Simulation summary

orthorhombic Na4 O9 P2 Ti1 (Aem2, orthorhombic) by r2SCAN → mass per unit volume 2.79 g/cm^3, signed distance to the hull of all other phases (positive above) -12 meV per atom, cohesion energy 5.19 eV/atom
TiCrCo2Si2 (I-42d) by r2SCAN → mass per unit volume 5.75 g/cm^3, signed distance to the hull of all other phases (positive above) 154 meV per atom, cohesion energy 4.91 eV/atom
rhombohedral Bi1 In1 S2 (R3̄m, rhombohedral) by r²SCAN+rVV10 → mass per unit volume 6.30 g/cm^3, cohesion energy 3.25 eV/atom, D(EF) 0.011 per eV per atom
trigonal Cr1 F6 Rb2 (P3̄m1, trigonal) by r²SCAN+U → mass per unit volume 3.98 g/cm^3
hexagonal Cs1 Pb4 Pd3 Tl1 (P6/mmm, hexagonal) by r2SCAN → mass per unit volume 9.01 g/cm^3, signed distance to the hull of all other phases (positive above) 40 meV per atom, cohesion energy 3.18 eV/atom, D(EF) 0.55 per eV per atom
tetragonal C4 Cd1 Mg1 N4 S4 (I4̄, tetragonal) by r2SCAN → mass per unit volume 2.19 g/cm^3, signed distance to the hull of all other phases (positive above) 207 meV per atom, cohesion energy 4.74 eV/atom
Sr2ZrTiO6 (I4/m) by r2SCAN → mass per unit volume 5.28 g/cm^3, signed distance to the hull of all other phases (positive above) 14 meV per atom, cohesion energy 6.61 eV/atom
V6ZnP (Pm-3) by PBE → mass per unit volume 6.43 g/cm^3, signed distance to the hull of all other phases (positive above) 68 meV per atom, cohesion energy 4.89 eV/atom, D(EF) 1.73 per eV per atom
osarsite (OsAsS) by PBEsol → mass per unit volume 10.14 g/cm^3, average nearest-neighbour interatomic distance 2.347 Å, length of lattice vector a 5.925 Å, lattice constant b 5.897 Å, unit-cell edge length c 5.975 Å, β (conventional cell) 111.2 °; vs experiment: density 10.03 g/cm³ (arsenopyrite type, 298 K, X-ray density), a = 5.964, b = 5.925 Å (X-ray powder diffractometry, on the paper's own axes)
CaMgMo3O8 (P63mc) by r2SCAN → mass per unit volume 5.16 g/cm^3, cohesion energy 5.80 eV/atom
orthorhombic B2 C4 Cs1 (Amm2, orthorhombic) by r2SCAN → mass per unit volume 3.10 g/cm^3, signed distance to the hull of all other phases (positive above) 53 meV per atom, cohesion energy 6.25 eV/atom, D(EF) 0.30 per eV per atom
tetragonal Au1 Ce1 Sb2 (P4/nmm, tetragonal) by r2SCAN → mass per unit volume 9.48 g/cm^3, cohesion energy 3.92 eV/atom
MoI3 (P63/mcm) by r²SCAN+U → mass per unit volume 4.81 g/cm^3
La2YIn (P4/mmm) by r2SCAN → mass per unit volume 6.39 g/cm^3, signed distance to the hull of all other phases (positive above) 26 meV per atom, cohesion energy 3.95 eV/atom, D(EF) 0.98 per eV per atom
tetragonal Li6 O4 Zn1 (P4₂/nmc, tetragonal) by r²SCAN+rVV10 → mass per unit volume 2.94 g/cm^3, signed distance to the hull of all other phases (positive above) -9 meV per atom, cohesion energy 4.04 eV/atom
rhombohedral F6 Pb1 Zn1 (R3̄, rhombohedral) by r2SCAN → mass per unit volume 5.81 g/cm^3, signed distance to the hull of all other phases (positive above) -32 meV per atom, cohesion energy 3.49 eV/atom
tetragonal Mn1 Ni1 O5 Sr2 (P4/mmm, tetragonal) by r2SCAN → mass per unit volume 5.74 g/cm^3, cohesion energy 5.18 eV/atom
hexagonal Br1 Cu1 (P6₃/mmc, hexagonal) by r²SCAN+rVV10 → mass per unit volume 5.59 g/cm^3, signed distance to the hull of all other phases (positive above) 89 meV per atom, cohesion energy 3.07 eV/atom; vs experiment: Br1 Cu1 (F-43m): cohesive energy 132.8 kcal/mol, or 2.879 eV per atom; Br1 Cu1 (sphalerite, F-43m): density 5.06 g/cm³
orthorhombic K1 Na1 S1 (Pnma, orthorhombic) by r2SCAN → mass per unit volume 2.09 g/cm^3, signed distance to the hull of all other phases (positive above) -27 meV per atom, cohesion energy 2.92 eV/atom
CsBi3Se5 (Pnma) by r²SCAN+rVV10 → mass per unit volume 6.65 g/cm^3, signed distance to the hull of all other phases (positive above) -3 meV per atom, cohesion energy 3.11 eV/atom
orthorhombic Al1 O9 P3 (Pnma, orthorhombic) by r²SCAN+rVV10 → mass per unit volume 2.22 g/cm^3, signed distance to the hull of all other phases (positive above) 32 meV per atom, cohesion energy 5.64 eV/atom; vs experiment: Al1 O9 P3 (phase not stated): density 2.78 g/cm³ (298 K)
CdIn2Te3 (P3m1) by r²SCAN+rVV10 → mass per unit volume 5.70 g/cm^3, cohesion energy 2.75 eV/atom
rhombohedral Bi1 Ir1 Se1 (R3, rhombohedral) by r²SCAN+rVV10 → mass per unit volume 12.63 g/cm^3, signed distance to the hull of all other phases (positive above) 9 meV per atom, cohesion energy 4.61 eV/atom; vs experiment: Bi1 Ir1 Se1 (pyrite type, P213): density 12.82 g/cm³ (298 K, ordered, X-ray density)
tetragonal Pd1 Sb4 U2 (P4̄m2, tetragonal) by r²SCAN+rVV10 → mass per unit volume 9.85 g/cm^3, signed distance to the hull of all other phases (positive above) -12 meV per atom, cohesion energy 4.55 eV/atom, D(EF) 0.46 per eV per atom